Crystal; Space group; Case; Functional; Remark; Calculated electronic band gap [eV]; measured
CeNi; Cmcm; +1% uniaxial strain along [010], other dimensions held; HISS; -; 0.0; unstrained CeNi (Cmcm): band gap 0 eV (a metal, no gap)
Heusler Ru2TiSn; Fm-3m; -; GW (G₀W₀@HSE06); -; 0.4; -
4H-ZnS; -; -; GLLB-SC; -; 3.7; band gap 3.85 eV (4H)
Ba3CdTi2O8; P-3m1, trigonal; -; r²SCAN; -; 4.6; -
BaNd2ZnO5; I4/mcm; -; HSE06; 4f levels left out; 4.5; -
AuIrI4; C2/c, monoclinic; -; r²SCAN+rVV10; -; 1.7; -
CeFeGeH2; P6_3/mmc, hexagonal; -; HSE06; -; 0.0; -
NiIr3; P-6m2, hexagonal; -; r²SCAN; -; 0.0; -
MgZnLa2Ge2; Immm, orthorhombic; -; r²SCAN+SOC; -; 0.0; -
SmThN2; R-3m, rhombohedral; -; r²SCAN; 4f levels left out; 0.0; -
C10H10N4O8U; P-1, triclinic; -; r²SCAN+rVV10; -; 2.3; -
NiAs-type IrSn; -; -; r²SCAN; -; 0.0; -